DSH predicts that ordered MgS$_{0.5}$Se$_{0.25}$Te$_{0.25}$ [Amm2] has a computed band gap of 3.32 eV. HSE06 gives Ca5Cu2Rh2O12 [P1] a computed band gap of 1.27 eV. HSE06 predicts that ordered Mg$_{0.5}$Cd$_{0.25}$Zn$_{0.25}$S [I-42m] has a computed band gap of 3.46 eV. PBEsol gives a (11-20)-oriented surface of ordered Hf$_{0.75}$Ti$_{0.25}$P [P3m1] (3.6 Å slab) a computed band gap of 0.00 eV. HSE06 gives Ag$_{8}$EuGa$_{8}$Hg$_{15}$S$_{32}$ [P-4] a computed band gap of 0.47 eV. HSE06 gives In$_{3}$MgNi$_{2}$Rh$_{2}$ [Fmmm] a computed band gap of 0.00 eV. HSE06 gives B$_{5}$O$_{20}$Ta$_{3}$TiW [Imm2] a computed band gap of 3.86 eV. HSE12 predicts that Pb$_{3}$STe$_{2}$ [P3m1] has a computed band gap of 1.30 eV. HSE06 gives AsLi$_{3}$Se$_{4}$ [I-42m] a computed band gap of 2.42 eV. r2SCAN predicts that Am$_{2}$O$_{6}$TaY [P2$_{1}$/c] has a computed band gap of 0.67 eV. When Mn (P4132) is measured, the band gap is 0 eV (a metal, no gap). r2SCAN+rVV10 predicts that elemental manganese (Mn) [Im-3m] has a computed band gap of 0.00 eV. TASK predicts that O$_{26}$Sn$_{7}$Ti$_{6}$ [P-42$_{1}$m] has a computed band gap of 2.67 eV. HSE06 gives AgF$_{6}$V [C2/m] a computed band gap of 2.11 eV. When unstrained SiO2 (phase not stated) is measured, the band gap is 9.0 eV (300 K). HSE06 predicts that moganite (silicon(IV) oxide) [C2/c] (+4.5% [010]/[001] shear strain) has a computed band gap of 7.78 eV. GW (G₀W₀@r2SCAN) predicts that LiAg3Cd2Ge2Se6Te2 [P1] has a computed band gap of 0.90 eV. HSE06 predicts that Cr$_{4}$CuMnS$_{8}$ [F-43m] has a computed band gap of 0.00 eV.